Interstitial N in amorphous TiO2 (mean over sites) was studied in HSE06 hybrid DFT (remark: this method missed its lab check; a learned potential made the glass), where its vertical charge transition level above the VBM, charge -1 to 0 equals 1.34 eV, its vertical charge transition level below the CBM, charge -1 to 0 equals 2.90 eV, its vertical charge transition level above the VBM, charge -2 to -1 equals 1.17 eV, its vertical charge transition level below the CBM, charge -2 to -1 equals 3.09 eV, its vertical charge transition level above the VBM, charge -2 to -3 equals 3.49 eV and its vertical charge transition level below the CBM, charge -2 to -3 equals 0.75 eV.
a Sc3InN(100) (Pm-3m) contact on arsenic trisulfide (010) (P2_1/c) was studied in r2SCAN+rVV10 with HSE06 band edges (remark: this method failed a lab check: a barrier's change between two metals on one substrate), where its n-type Schottky barrier equals 1.60 eV and its p-type Schottky barrier equals 1.11 eV.
Within DFT (PBEsol), LaNbSi3 in P6_3/mmc, #194 is found to have a ΔE_f of -0.7 eV atom⁻¹.
Within RPA, HfRh in Pm-3m (on the r2SCAN structure) is found to have a ΔE_f of -0.8 eV atom⁻¹. Experiment gives it a formation enthalpy of -192 kJ/mol, or -0.996 eV per atom.
IrCuZn2 in I4/mmm, #139 was studied in r2SCAN meta-GGA, where its ħω_p equals 6.55 eV, its root-mean-square Fermi velocity equals 9.14 ×10⁵ m/s, its ρλ equals 10.6 ×10⁻¹⁶ Ω m², its lowest free-carrier plasma energy equals 5.58 eV, its maximum plasma frequency equals 8.14 eV and its figure of merit ρλ along the optimal transport axis equals 6.69 ×10⁻¹⁶ Ω m².
Cs3Tb2YTe6 in C2/m, #12 was studied in r2SCAN+rVV10, where its m_e* equals 0.46 m0.
MgHg3S2Se2 in R-3m, #166 was studied in PET-OMAD-S (machine-learned potential), where its lowest q = 0 optical phonon frequency ν_opt (minus sign if imaginary) equals -54.60 cm-1.
Within r2SCAN meta-GGA, TiSe in P-6m2 is found to have an ε″ (interband, 0.5 eV) of 24, an ε″ (interband, 0.75 eV) of 22, an ε″ (interband, 1 eV) of 26, an ε″ (interband, 1.25 eV) of 30, an ε″ (interband, 1.5 eV) of 22 and an ε″ (interband, 2 eV) of 17.
Y4C2SeS in R3m, #160 ((2+2) SL) was studied in DFT (PBEsol), where its ΔE_f equals -1.2 eV atom⁻¹.
InGa3O6 in Cm was studied in r2SCAN meta-GGA, where its mean Bader charge on indium atoms equals 2.00 e, its mean Bader charge on gallium atoms equals 1.96 e and its mean Bader charge on oxygen atoms equals -1.31 e.
Within HSE06 hybrid DFT, Ruddlesden-Popper K3Ni2F7 is found to have a calculated energy band gap of 6.3 eV.
Within r2SCAN+rVV10, AuSn(0001) (P6_3/mmc)/bismuth tetratitanate (100) (C2/c) is found to have a shortest nearest-neighbour distance across the interface of 2.31 angstrom and an interface dipole (ID) of 0.43 eV.
Within r2SCAN meta-GGA, La8CoRhPd2 in P2/m, #10 is found to have a V_zz(Co) of 3.98 ×10²¹ V/m², a η_Q(Co) of 0.48, a magnitude of C_Q(Co) of 40.4 MHz, a highest-frequency Co NQR line of 8.46 MHz, a V_zz(Rh) of -11.2 ×10²¹ V/m² and a η_Q(Rh) of 0.49.
Within HSE06 hybrid DFT, RbNaZrS3 in C2/c, #15 is found to have a calculated energy band gap of 2.9 eV.
titanite (CaTiSiO5) in C2/c, #15 was studied in r2SCAN meta-GGA, where its E_coh equals 6.53 eV atom⁻¹.
Aluminum on the tin site (Al_{Sn}) in Sr2CaSnTe4 in P2/m, #10 (substitution level 1/4) was studied in GW (G₀W₀@r2SCAN), where its calculated energy separation between the highest filled and lowest empty states equals 0.706 eV.